Crystal	Symmetry	System	Theory	Result	experiment
rock-salt magnesium monosulfide	Fm-3m, No. 225	-1.5% [110] uniaxial strain	SevenNet-0 (machine-learned potential)	atomic volume 17.7 Å^3/atom	unstrained MgS (Fm-3m): volume 17.61 Å³/atom (diffraction)
rock-salt yttrium monoarsenide	Fm-3m, No. 225	-	r2SCAN	lowest principal value of ρe-ph at 300 K from the r2SCAN functional 35.63 μΩ-cm	-
Ba4HfTi3O12	R-3m, No. 166	-	r²SCANh	formation energy -3.47 eV atom⁻¹	-
CsCl-type YTl	Pm-3m, No. 221	-	r²SCAN, from the optical spectrum	intraband plasma energy ħω_p 4.30 eV	-
C4H5O2N3	P1, No. 1	-	the Bethe-Salpeter equation (on r²SCAN's bands)	BSE binding energy of the lowest singlet exciton 1.578 eV; first bright exciton energy above S1 0.000 meV; total oscillator strength f_tot of the first bright exciton 1.67 per nm³; first bright exciton's oscillator strength in its most strongly absorbed polarisation 5.0 per nm³; S1–T1 exciton energy gap 1343.7 meV	-
NaBaBr3	Pnma, No. 62	temperature: 300	r2SCAN	lattice contribution to the thermal conductivity at 300 K, maximized over direction (Boltzmann equation, r2SCAN functional) 0.49 W/mK; lattice thermal conductivity along the least conductive direction at 300 K (BTE, r2SCAN) 0.34 W/mK; r2SCAN Boltzmann-transport lattice thermal conductivity anisotropy (highest/lowest direction) at 300 K 1.44; average lattice thermal conductivity κL at 300 K without isotope scattering (Boltzmann transport equation, r2SCAN) 0.40 W/mK; ⟨Γ/ω⟩ (phonon BTE, r2SCAN, 300 K) 7.6 %; Wigner coherence term as a fraction of the total lattice thermal conductivity at 300 K (r2SCAN, Boltzmann transport) 42 %	-
lithium azide	C2/m, No. 12	-	r2SCAN	density 1.90 g/cc; cohesive energy 4.15 eV atom⁻¹	density 1.83 g/cm³ (monoclinic)
TaW2	I4/mmm	-	PBEsol	bulk modulus B 283 GPa	-